Calculations on LiAg₃O₂ [Amm2, orthorhombic] with DFT (r2SCAN) yield a volume of 13.9 Å³/atom. Experimentally, LiAg3O2 (Ibam) has a volume of 14.10 Å³/atom (diffraction).

With DD-RSH-CAM, we obtain for ScAl6GaN8 [P3m1] (+2.4% uniaxial strain along [0001]) an onset of strong absorption (10 per μm) of 5.757 eV, a reflectance at 589 nm of 11.83 %, a refractive index at 589 nm of 2.049, an extinction coefficient at 589 nm of 0.000, a refractive index at 193 nm of 2.473 and an extinction coefficient at 193 nm of 0.338.

Calculations on BaSrCu₂Si₂ [P-3m1, trigonal] with DFT-PBEsol (remark: without LO-TO splitting) yield a highest zone-center phonon frequency of 293 cm-1.

With DFT (r2SCAN), we obtain for the MgCu₂/InAlP₂(001) metal-semiconductor junction an interface energy of 0.39 J/m².

Calculations on Rb2La2S3 [R-3m] with vdW-DF-cx yield a barrier to sliding of 0.11 meV/Å² and a barrier to sliding, at the harder gap if there are two of 0.11 meV/Å².

Calculations on Mg₆GeO₈ [Fm-3m, cubic] with TASK yield a calculated smallest direct gap of 6.554 eV.

Calculations on Er₂SiO₄S [Cmce, orthorhombic] (at 300 K) with DFT (r2SCAN) yield a frequency below which heat is carried in 100 nm grains (50%) of 61 cm-1 and a frequency below which heat is carried in 100 nm grains (90%) of 268 cm-1.

Calculations on Sr₂SnGe₂ [Cmmm, orthorhombic] with DFT (r2SCAN) yield a formation energy of -0.63 eV/atom.

With DFT (r2SCAN), we obtain for MoIr₃ [Pm-3m, cubic] a highest zone-centre vibration of the computed cell of 192.5 cm⁻¹, a Poisson's ratio (Hill average) of 0.242, a longitudinal speed of sound in a polycrystal of 5.863 km/s, a transverse speed of sound in a polycrystal of 3.420 km/s and an elastic Debye temperature of 463.2 K.

Calculations on Sr₂NbVO₆ [C2/m, monoclinic] with r2SCAN+U yield an energy above hull of 0.0 meV/atom and a density of 5.54 g/cm³.

With DFT (r2SCAN), we obtain for Cu₂CdGeSeS₃ [Cm, monoclinic] a largest longitudinal e of 0.27 C/m², a largest longitudinal d of 3.4 pC/N, a largest shear d of 6.6 pC/N, a size of hydrostatic d of 0.6 pC/N, a largest longitudinal g of 32.5 mV m/N and a largest thickness coupling k2 of 0.6 %.

Calculations on HfVNi₂Ge₄ [P4mm, tetragonal] with hybrid DFT (HSE06) (remark: doubtful) yield a formation energy of -0.43 eV/atom.

Calculations on Li2Mg2HfO5 [C2/m] with hybrid DFT (HSE06) yield a calculated least direct gap of 6.71 eV.

Calculations on Ti₆AuPd [Pm-3, cubic] with r2SCAN+SOC yield a density of states within about 0.2 eV of the Fermi level of 1.122 states/eV per atom.

With r2SCAN+rVV10, we obtain for Cs₂SrGeCl₆ [Fm-3m, cubic] a nearest neighbours (Ge–Cl) of 2.63 Å, a nearest neighbours (Sr–Cl) of 2.81 Å and a nearest neighbours (Cs–Cl) of 3.85 Å.

Calculations on a rhombohedral MoB₂(01-12)/tetragonal HfGeO₄(112) stack with r2SCAN+rVV10 with HSE06 band edges (remark: this method failed a lab check: a barrier's change between two metals on one substrate) yield an electron barrier of 2.10 eV and a hole barrier of 4.14 eV.

With r2SCAN with spin–orbit coupling, we obtain for FeNiRuGe [F-43m, cubic] an orbital moments (spins along a, Fe) of 0.046 μB and an orbital moments (spins along a, Ni) of 0.020 μB.

Calculations on SrAg2Zn2 [I4/mmm] with DFT-PBEsol yield a lowest optical phonon at the zone centre (negative if imaginary) of 49.44 cm⁻¹.

Calculations on Hf2FeCo2 [Immm] with r2SCAN with spin–orbit coupling yield an orbital moments (spins along b, Fe) of 0.054 μB, an orbital moments (spins along b, Co) of 0.086 μB, an orbital moments (spins along c, Fe) of 0.041 μB and an orbital moments (spins along c, Co) of 0.057 μB.

With DFT (r2SCAN), we obtain for Mg₃Sc₃Cu₂ [P-62m, hexagonal] a formation energy of -0.12 eV/atom.

Calculations on a film of W(110) on SiO₂(001) (α-cristobalite type) with r2SCAN+rVV10 yield a spacing of 1.58 Å.

Calculations on KYPuCl₆ [P-31c, trigonal] with r2SCAN+rVV10 yield a formation energy of -2.47 eV/atom.

With hybrid DFT (HSE06), we obtain for InTi₂Cl₈ [C2/m, monoclinic] a calculated band gap of 0.30 eV.

With DFT (r2SCAN), we obtain for Ta₆AlSb [Pm-3, cubic] a calculated band gap with spin-orbit coupling of 0.00 eV.

Calculations on Sr₂Hf₃O₈ [C2/m, monoclinic] with DFT (r2SCAN) yield a volume of 15.2 Å³/atom.

With vdW-DF2, we obtain for rock-salt rubidium bromide [Fm-3m, cubic] a longitudinal speed of sound of 2.73 km/s, a transverse speed of sound of 1.49 km/s and a Debye temperature of 133 K. As measured, it has a longitudinal speed of sound of 2.58 km/s (B1, polycrystal), a transverse speed of sound of 1.403 km/s (isotropic speed) and a Debye temperature of 136 K (NaCl structure, 298 K, from elastic constants, from room-temperature elastic constants).

With DFT (r2SCAN), we obtain for Y₂Nb₂Ge₂C [I4/mmm, tetragonal] a net magnetic moment of 0.04 μB/atom.

With DFT (r2SCAN), we obtain for Fe3PtN [Pm-3m] a colour CIELAB (L*) of 75, a colour CIELAB (a*) of 1, a colour CIELAB (b*) of -2 and a colour CIELAB (C*) of 2.

Calculations on Ni₂Pd₂In₅Bi [P3m1, trigonal] with SG4 yield a density of states within about 0.2 eV of the Fermi level of 0.409 states/eV per atom.

Calculations on Mg₄Cu₂Zn [R-3m, rhombohedral] with DFT (r2SCAN) yield a mean Bader charge (Mg) of 1.47 e, a mean Bader charge (Cu) of -2.29 e and a mean Bader charge (Zn) of -1.32 e.

Calculations on PbSnTe2 [R3m] with HSE06 with spin–orbit coupling yield a undoped Seebeck coefficient (c, 600 K) of -166 μV/K and a undoped Seebeck coefficient (c, 900 K) of -134 μV/K.

Calculations on Sc₂NiPdC [P4/mmm, tetragonal] with DFT (r2SCAN) yield a mean Bader charge (Sc) of 1.66 e, a mean Bader charge (Ni) of -0.12 e, a mean Bader charge (Pd) of -1.52 e and a mean Bader charge (C) of -1.68 e.